DFT results

## Li5WO5 (C2/m)
r2SCAN+U results
absolute value of the spin moment μ_S at the W site (SOC included): 0.39 μ_B

## yttrium iridium telluride Y4IrTe3 (Cmmm)
r2SCAN+rVV10 results
calculated electronic band gap: 0.0 eV

## Ti2Pd2Cu3 (C2/m)
DFT (r2SCAN) results
optical absorption per unit volume of a small spherical particle in water between 400 and 700 nm: 10 μm²/μm³
optical absorption per unit volume of a small spherical particle in water between 700 and 1350 nm: 4.6 μm²/μm³

## intermetallic Mg5Ga6 (P63/mcm)
DFT (r2SCAN) results
optical absorption per unit volume of a small spherical particle in water between 400 and 700 nm: 8.1 μm²/μm³
optical absorption per unit volume of a small spherical particle in water between 700 and 1350 nm: 2.6 μm²/μm³

## rhombohedral Bi2Te3, tellurium-site nitrogen (N_Te), on the 6c site with fractional coordinates (0, 0, 0.21)
hybrid DFT (HSE06) results
trap level E_t − E_v (-/0): 0.00 eV
trap depth E_c − E_t (-/0): 0.87 eV

## Co12Ni3Pd (P-6m2)
DFT (r2SCAN) results
density of states N(E) averaged over approximately E_F ± 0.4 eV: 0.774 states/eV per atom
DOS spin polarization near E_F: -70.01 %
maximum local spin moment: 1.882 μ_B

## Cu2F3 (Imm2)
r2SCAN+U results
reflectivity for light of wavelength 450 nm: 5 %
reflectivity for light of wavelength 550 nm: 9 %
reflectivity for light of wavelength 633 nm: 10 %
reflectivity for light of wavelength 650 nm: 9 %

## ytterbium manganese phosphide Yb2Mn12P7 (P-6)
DFT (r2SCAN) results
modulus of rigidity: 73.5 GPa
Young modulus: 169 GPa
ν: 0.15
theoretical density: 6.84 g/cm^3
bulk modulus: 80.6 GPa
universal anisotropy index A^U: 0.05

## lanthanum silver telluride LaAgTe2 (P2/m)
r2SCAN+rVV10 results
Pugh's ductility index (B/G): 2.77
longitudinal sound velocity v_L: 3.01 km s⁻¹
shear sound velocity: 1.49 km s⁻¹
v_m: 1.67 km s⁻¹
Debye temp.: 154 K
κ_min: 0.32 W/m·K

## α-Hg3S2Cl2 (I213), (100) surface, terminated by 2 Cl over 2 Hg and, on the other side, terminated by Hg over 2 S
r2SCAN+rVV10 results
mean surface energy γ: 0.40 J/m2
energy of occupied surface states above the valence band maximum: 0.82 eV
mean tensile surface stress τ (in-plane average): 0.0 N/m

## MnNF (Pmn21)
LAK results
total magnetic moment per atom: 0.0 μ_B/atom

## beta-PbO2 (P42/mnm)
DFT (PBEsol) results
remark: doubtful: the cell is unstable against strain in DFT
second-order elastic constant C11: 101.7 GPa
second-order elastic constant C12: 149.4 GPa
second-order elastic constant C13: 116.3 GPa
second-order elastic constant C33: 262.9 GPa
second-order elastic constant C44: 43.92 GPa

## alpha-BaZn2As2 (Pnma)
DFT (r2SCAN) results
V/N: 23 Å^3/atom
measured: volume = 23.19 Å³/atom (diffraction)

## intermetallic ScTaRuFe (F-43m), (110) surface, 8.7 Å slab
r2SCAN-L results
work function: 4.2 eV

## NiC4O4·4H2O (C2/c)
r2SCAN+U+rVV10 results
C46: -4.3 GPa

## r-BS (R-3m), at 300 kelvin
r2SCAN+rVV10 results
phonon thermal conductivity (κ_ph): 160 W/m·K
lattice thermal conductivity κ_pure of isotopically pure material: 170 W/m·K
lattice thermal conductivity including grain-boundary scattering (100 nm grains): 50 W/m·K
lattice component of thermal diffusivity: 82 mm²/s
isochoric heat capacity Cv: 1.91 MJ/(m³ K)
C_v-weighted anharmonic phonon linewidth as % of frequency: 0.24